Calculated properties

## AlAgS2 (space group #156)
HSE06 results
calculated least direct gap: 2.94 eV
expt.: AlAgS2 (chalcopyrite, I-42d): band gap = 3.13 eV

## Sr2ZnO2Br2 (space group P-3m1)
HSEsol results
calculated least direct gap: 3.10 eV
density: 3.94 g/cm³
energy above competing phases: 217 meV/atom

## C3H3S2Br (space group #63)
r2SCAN+D4 results
calculated least direct gap: 1.53 eV

## FeK2Se2 (space group #72)
HSE06 results
calculated least direct gap: 2.98 eV
density: 3.23 g/cm³

## Li3Al3Se4S2 (space group Fdd2)
r2SCANh results
calculated least direct gap: 4.24 eV
density: 3.04 g/cm³
energy above competing phases: 4 meV/atom

## AuRbS (space group #63)
HSE06 results
calculated least direct gap: 3.13 eV

## rhombohedral AgBiSe2 (space group R-3m)
HSE06 results
calculated least direct gap: 1.36 eV

## Mn2Mg5O7 (space group #139)
r2SCAN results
calculated least direct gap: 2.54 eV

## LiPd2AlO6 (space group C2/m)
r2SCAN results
calculated least direct gap: 2.31 eV

## MgC2O4 (space group P21/c)
HSE06 results
calculated least direct gap: 5.45 eV
density: 2.57 g/cm³
energy above competing phases: 94 meV/atom

## CrSiTe3 (space group #148)
r2SCAN+rVV10 results
calculated least direct gap: 0.96 eV
expt.: smallest direct gap = 1.2 eV

## MgDy2O2Cl4 (space group #164)
HSE06 results
remark: 4f levels left out
calculated least direct gap: 6.35 eV

## LuNa2KF6 (space group #4)
r2SCAN results
calculated least direct gap: 6.36 eV

## Sr2H2IBr (space group #99)
HSE06 results
calculated least direct gap: 4.53 eV

## MnCuF4 (space group #12)
HSE06 results
calculated least direct gap: 3.18 eV
density: 4.29 g/cm³

## HfPb2F8 (space group #62)
HSE06 results
calculated least direct gap: 7.03 eV
density: 7.64 g/cm³
energy above competing phases: 11 meV/atom

## CaRbAs (space group #129)
HSE06 results
calculated least direct gap: 2.32 eV

## TlTaCs2Po4 (space group #121)
HSE06 results
calculated least direct gap: 2.12 eV

## YLaBr6 (space group #146)
HSE06 results
calculated least direct gap: 5.27 eV

## BeBa4O3Te2 (space group #194)
r2SCAN results
calculated least direct gap: 2.95 eV

## α-TiNBr (space group #59)
HSE06+D3 results
calculated least direct gap: 1.59 eV
density: 4.49 g/cm³

## LiAl(CO3)2 (space group R-3)
r2SCAN results
calculated least direct gap: 6.11 eV

## KGaSe2 (space group I4/mcm)
r2SCAN+rVV10 results
calculated least direct gap: 2.64 eV

## SbOBr (space group #129)
HSE06 results
calculated least direct gap: 2.91 eV

## CuLuTe2 (space group #156)
HSE06 results
calculated least direct gap: 2.15 eV

## BeLu2O4 (space group #11)
r2SCAN results
calculated least direct gap: 4.42 eV

## HgAgSBr (space group #123)
HSE06 results
calculated least direct gap: 2.59 eV

## ordered Cs0.75Li0.25Ge (space group #63)
HSE06 results
calculated least direct gap: 1.41 eV

## LiBF4 (space group I41/amd)
HSE06 results
calculated least direct gap: 11.24 eV
density: 2.55 g/cm³
energy above competing phases: 65 meV/atom
expt.: LiBF4 (P3121): density = 1.967 g/cm³

## tetragonal TlSe
HSEsol results
calculated least direct gap: 0.96 eV
calculated band gap with spin-orbit coupling: 0.44 eV
density: 8.50 g/cm³
energy above competing phases: -29 meV/atom
expt.: smallest direct gap = 1.05 eV (along c, polarised optical measurement), band gap = 0.74 eV (298 K), density = 8.2 g/cm³ (tetragonal)

## Cr2SeSBr2 (space group #25)
HSE06 results
calculated least direct gap: 1.36 eV

## K2ZrSiO5 (space group Pnma)
r2SCAN results
calculated least direct gap: 4.44 eV